HSE06 predicts that AgGaTeS (I212121) has a calculated energy gap of 1.59 eV. r²SCAN+rVV10 predicts that Pb4P3 (R-3m) has a calculated energy gap of 0.00 eV. HSE06 gives Tl3RbI4 (Cmmm) a calculated energy gap of 3.15 eV. HSE06 predicts that NaIn3Cr2Cl9 (C2/m) has a calculated energy gap of 0.52 eV. OFR2 predicts that WSi (P4/nmm) (+1% [100] uniaxial strain) has a calculated energy gap of 0.00 eV. r²SCAN+rVV10 predicts that thiogallate-type cadmium thioaluminate has a calculated energy gap of 3.41 eV. When it is measured, the band gap is 4.2 eV (tetragonal, approximate). PBEsol predicts that ReRb3O4 (Imm2) (-1.2% [001] uniaxial strain) has a calculated energy gap of 1.75 eV. PBEsol predicts that RuScP (P-62m) has a calculated energy gap of 0.00 eV. MVS predicts that Ga2SbSe4 (I4/m) has a calculated energy gap of 0.00 eV. HSE06 predicts that RuSc2Si2 (C2/m) has a calculated energy gap of 0.00 eV. DSH predicts that C20H16Br2 (P-1) ((001) biaxial strain, ε = -1.6%) has a calculated energy gap of 5.53 eV. r2SCAN gives Zn4Al6S13 (I-43m) a calculated energy gap of 2.66 eV. r2SCAN gives NaRbPo (P4/nmm) a calculated energy gap of 1.81 eV. HSE06 predicts that BiCa4PO (I4mm) has a calculated energy gap of 1.75 eV. HSE06 predicts that TlAgTi4P6O24 (R-3) has a calculated energy gap of 3.97 eV. HSE06 gives Ni3SrGe2 (C2/m) a calculated energy gap of 0.00 eV. HSE06 gives PbSrSiS4 (P21/m) a calculated energy gap of 3.06 eV. HSE06 predicts that ReK5O6 (C2/m) has a calculated energy gap of 3.82 eV. r2SCAN gives Pd9MnV2 (P4/mmm) (lattice parameters set to Nb2MnPd9 values) a calculated energy gap of 0.00 eV. r²SCAN-L gives ZnSnPbSe3 (Imm2) a calculated energy gap of 0.00 eV. r²SCAN+rVV10 gives Al2NP (R3m) ((0001) biaxial strain, ε = -1.2%) a calculated energy gap of 0.00 eV. HSE06 gives Al2Fr3H9 (P63/mmc) a calculated energy gap of 4.05 eV. r²SCAN+U predicts that LiNiO2 (lithium nickel oxide) (P21/c) has a calculated energy gap of 0.64 eV. As measured, LiNiO2 (R-3m) has a band gap of 0.4 eV (powder). HSE06, corrected for spin-orbit coupling predicts that TlAsSe2 (P21/c) (remark: it relaxed far from the starting structure) has a calculated energy gap of 1.71 eV.